Calculated properties

Formula, Symmetry, System, observed, Method, Result
Au2BaO4, "I41/a, #88", -, -, HSE06, calculated minimum direct band gap 3.11 eV
Hf2N2O, "Pbcn, #60", -, -, HSE06, calculated minimum direct band gap 3.04 eV
NaLiGa2S4, I-4, -, -, HSEsol, calculated minimum direct band gap 4.02 eV; crystal density 2.91 g/cm^3; ΔE vs. competing phases 21 meV atom⁻¹
BaBi2O6, "P-31m, #162", -, optical gap 2.6 eV (diffuse reflectance), HSE06, calculated minimum direct band gap 2.67 eV
Cu2MgS2, P-3m1, -, -, r2SCAN+rVV10, calculated minimum direct band gap 1.56 eV
beta-dipotassium ditelluride, -, -, -, HSE06, calculated minimum direct band gap 1.45 eV
ZrF4, I4/mmm, -, ZrF4 (C2/c): density 4.6 g/cm³ (289 K), PBE0, calculated minimum direct band gap 7.74 eV; crystal density 3.93 g/cm^3
F6InV, "Imma, #74", -, -, r2SCAN+U, calculated minimum direct band gap 1.76 eV
Cl4S2Se2Ti3, "P2, #3", -, -, HSEsol, calculated minimum direct band gap 0.87 eV; crystal density 3.30 g/cm^3
LiF·3H2O, "P6322, #182", -, -, r2SCAN+rVV10, calculated minimum direct band gap 5.65 eV
O7PVZr, "R-3, #148", -, -, r2SCAN, calculated minimum direct band gap 3.35 eV
GeN3Ta, "C2/m, #12", -, -, HSE06, calculated minimum direct band gap 1.86 eV; calculated band-gap energy (incl. SOC) 1.70 eV
AlCu2GaTe4, "I-42m, #121", -, "AlCu2GaTe4 (alloy, I-42d): band gap 1.65 eV (film, optical absorption)", HSE06, calculated minimum direct band gap 1.12 eV
Se2SnSr, "Pmn21, #31", -, -, HSE06, calculated minimum direct band gap 1.07 eV
AcCl4Cs, "I41/amd, #141", NSP calculation, -, PBE, calculated minimum direct band gap 5.02 eV
K2TaF7, P21/c, -, -, HSE06, calculated minimum direct band gap 7.96 eV; calculated band-gap energy (incl. SOC) 7.89 eV
AuFr3Sn4, "Pmmn, #59", -, -, HSE06, calculated minimum direct band gap 1.23 eV
α-sodium antimony disulfide, -, -, "NaSbS2 (alloy, Fm-3m): smallest direct gap 2.0 eV (film, optical absorption)", HSE06, calculated minimum direct band gap 1.45 eV
Ba2O5Sc2, "Ima2, #46", -, -, HSE06, calculated minimum direct band gap 4.21 eV
BiCr3Se6, C2/m, -, -, HSE06, calculated minimum direct band gap 0.84 eV
B2MgO6Sr2, "C2/m, #12", -, "optical gap 7.21 eV (single crystal, UV cut-off edge in transmission)", HSE06, calculated minimum direct band gap 6.52 eV
AgCd3I5Se, "Cm, #8", -, -, HSE06, calculated minimum direct band gap 2.54 eV; crystal density 4.91 g/cm^3; ΔE vs. competing phases 22 meV atom⁻¹
AgAuCl6K2, "P21/c, #14", -, -, HSE06, calculated minimum direct band gap 1.04 eV
LuOF, P21/c, -, -, HSE06, calculated minimum direct band gap 6.60 eV
bismuth bromide, "C2/m, #12", -, -, HSE06, calculated minimum direct band gap 3.49 eV
Li2MoO6Ra2, "R-3m, #166", -, -, r2SCAN, calculated minimum direct band gap 2.73 eV
H6IrMgNa, "P3m1, #156", -, -, r2SCAN, calculated minimum direct band gap 3.56 eV
Zn3Se2Br2, P-4m2, -, -, HSE06, calculated minimum direct band gap 3.15 eV
strontium diazenide, "Pa-3, #205", -, -, PBE, calculated minimum direct band gap 0.66 eV
BeF4In2, "P21/c, #14", NSP calculation, -, r2SCAN, calculated minimum direct band gap 2.85 eV
potassium hexachloromolybdate(IV), "I4/mmm, #139", -, -, HSE06, calculated minimum direct band gap 1.47 eV
thorium oxyfluoride, "P63/mmc, #194", -, -, HSE06, calculated minimum direct band gap 7.16 eV